Computed values

compound; symmetry; experiment; theory; remark; result
Ta–Al–Ti–O glass (17.3 at.% Ta, 9.3 at.% Al, 5.4 at.% Ti and 68 at.% O); -; -; r2SCAN+rVV10; a learned potential made the glass; "density 6.122 g/cm3; Young's modulus 109.816 GPa; average cation coordination number 5.305; average bond length 1.914 Å; ΔE_form -3.105 eV per atom"
ZnSiP2; P-4m2; ZnSiP2 (I-42d): density 3.39 g/cm³ (X-ray); r2SCAN; -; "density 3.42 g/cm3; E_hull (compound itself excluded from the hull) 48 meV per atom; cohesive energy Ec 3.58 eV per atom"
SrMgSi; Pnma; -; r2SCAN; -; "density 3.07 g/cm3; E_hull (compound itself excluded from the hull) 13 meV per atom; cohesive energy Ec 3.19 eV per atom"
Sn–In–Zn–O glass (23.5 at.% Sn, 8.7 at.% In, 4 at.% Zn and 63.9 at.% O); -; -; r2SCAN+rVV10; a learned potential made the glass; density 6.58 g/cm3
non-crystalline NiWB (atomic ratio Ni:W:B = 50:38:12); -; -; r2SCAN; a learned potential made the glass; density 13.8 g/cm3
PF₃; #40; -; HSE06+D3; -; "density 2.001 g/cm3; ⟨dNN⟩ 1.576 Å; mean bond length between the P site and its 3 nearest neighbours 1.576 Å"
LiH₅C₃O₄; #14; -; rev-vdW-DF2; -; "density 1.65 g/cm3; E_hull (compound itself excluded from the hull) 131 meV per atom"
ordered Hf₀.₂Ti₀.₈S₂; #164; -; r2SCAN+D3(BJ); -; "density 3.885 g/cm3; ⟨dNN⟩ 2.442 Å; unit cell dimension a 3.454 Å; lattice parameter c 28.57 Å; mean bond length between the S site and its 3 nearest neighbours 2.442 Å"
Ti3Mo; Immm; -; PBEsol; -; "density 6.19 g/cm3; E_hull (compound itself excluded from the hull) 16 meV per atom; N(EF) 1.36 per eV per atom"
non-crystalline FeNiB (atomic ratio Fe:Ni:B = 62:5:33); -; -; r2SCAN; a learned potential made the glass; density 7.13 g/cm3
Nb₃VN₄; #194; -; r2SCAN; -; "density 7.70 g/cm3; E_hull (compound itself excluded from the hull) 34 meV per atom; cohesive energy Ec 6.70 eV per atom; N(EF) 0.26 per eV per atom"
MgSbO(PO4); C2/c; -; r2SCAN+U+rVV10; -; density 4.47 g/cm3
Cu₂HgSnTe₂S₂; #5; -; r2SCAN+rVV10; -; "density 6.33 g/cm3; E_hull (compound itself excluded from the hull) 53 meV per atom; cohesive energy Ec 3.21 eV per atom"
InNb₂CS₂; #166; -; r2SCAN; -; "density 5.82 g/cm3; E_hull (compound itself excluded from the hull) 1 meV per atom; cohesive energy Ec 5.71 eV per atom; N(EF) 0.31 per eV per atom"
MgZnTe2; P-4m2; -; r2SCAN+rVV10; -; "density 4.66 g/cm3; E_hull (compound itself excluded from the hull) 21 meV per atom; cohesive energy Ec 2.89 eV per atom"
PdIn6Bi2; P-62m; -; r2SCAN+rVV10; elastically unstable; density 8.58 g/cm3
Y₅CoBi₂; #62; -; r2SCAN+rVV10; -; density 7.00 g/cm3
AsTeSe glass (atomic ratio As:Te:Se = 6:7:87); -; -; r2SCAN+rVV10; a learned potential made the glass; "density 4.322 g/cm3; Young's modulus 12.536 GPa; mean coordination number ⟨r⟩ 2.080; average bond length 2.400 Å; ΔE_form 0.078 eV per atom"
La₃RhPd; #14; -; r2SCAN; -; "density 7.30 g/cm3; E_hull (compound itself excluded from the hull) 28 meV per atom; cohesive energy Ec 4.95 eV per atom; N(EF) 0.84 per eV per atom"
LiAlGe₂Si₅As₂; #156; -; r2SCAN; -; "density 3.33 g/cm3; E_hull (compound itself excluded from the hull) 50 meV per atom; cohesive energy Ec 4.01 eV per atom; N(EF) 0.09 per eV per atom"
ZnBeO₂; #33; -; r2SCAN; -; "density 4.92 g/cm3; E_hull (compound itself excluded from the hull) 38 meV per atom; cohesive energy Ec 5.01 eV per atom"
tetragonal BaNi2As2; I4/mmm; a = 4.141, c = 11.642 Å (single crystal, 295 K, single-crystal X-ray diffraction); PBEsol; -; "density 6.953 g/cm3; ⟨dNN⟩ 2.541 Å; unit cell dimension a 4.062 Å; lattice parameter c 11.71 Å; mean bond length between the Ni site and its 4 nearest neighbours 2.331 Å"
YHf₇TaAl₃; #99; -; r2SCAN; -; "density 10.79 g/cm3; cohesive energy Ec 5.78 eV per atom; N(EF) 0.913 per eV per atom"
As₂S₅; #43; -; r2SCAN+rVV10; -; "density 2.68 g/cm3; E_hull (compound itself excluded from the hull) 65 meV per atom; cohesive energy Ec 3.11 eV per atom"